formula	cell volume (measured) [Å³]
KBi2 (cubic, Fd-3m, 24 atoms per cell)	862.5
TaS2 (6R, R-3m, hexagonal axes, 18 atoms per cell)	345.3
Ge3N4 (P31c, 28 atoms per cell, powder)	346.1
RuSi (α, CsCl type, Pm-3m, Z = 1)	24.39
H7CSN3O4 (P21/c, Z = 4, diffraction)	598.2
Cr2Ca3(SiO4)3 (uvarovite, Ia-3d, Z = 8)	1715
HCCl2 (P212121, Z = 16, 215 K, diffraction)	1195
Lu3Mn3Ga2Si (P-62m, 9 atoms per cell, diffraction)	169
TlSe (I4/mcm, Z = 8)	450.2
Hg3Te2I2 (C2/c, Z = 8, diffraction)	1947
VCu3Se4 (P-43m, 8 atoms per cell, powder)	172.7
TlBr (cubic, Pm-3m, 2 atoms per cell)	62.57